{"formula": "Mn3CrSe6", "sg": "R3", "xc": "HSE06", "calculated bandgap [eV]": 0.00}
{"formula": "MgZn2O3", "sg": "I4/mmm", "case": "at 3 GPa", "xc": "WC", "calculated bandgap [eV]": 1.57, "measured": "MgZn2O3 (alloy, P63mc): band gap = 3.99 eV (film, optical transmission)"}
{"formula": "Rb2Cu3FeF12", "sg": "C2/m", "xc": "HSE06", "calculated bandgap [eV]": 0.00}
{"formula": "LiCaPaF8", "sg": "I-4", "xc": "HSE06", "calculated bandgap [eV]": 6.50}
{"formula": "K3Ba2AmO6", "sg": "C2/m", "xc": "HSE06", "calculated bandgap [eV]": 2.71}
{"formula": "ScAgO2", "sg": "P63/mmc", "xc": "HSE06", "calculated bandgap [eV]": 3.52, "measured": "ScAgO2 (R-3m): optical gap = 3.8 eV (powder, diffuse reflectance)"}
{"formula": "IrPt4Pd3", "sg": "I4/mmm", "case": "(100) surface, 9.7 Å film", "xc": "HSE06", "calculated bandgap [eV]": 0.00}
{"formula": "SrCu3S3", "sg": "R-3", "xc": "r2SCAN", "calculated bandgap [eV]": 0.00}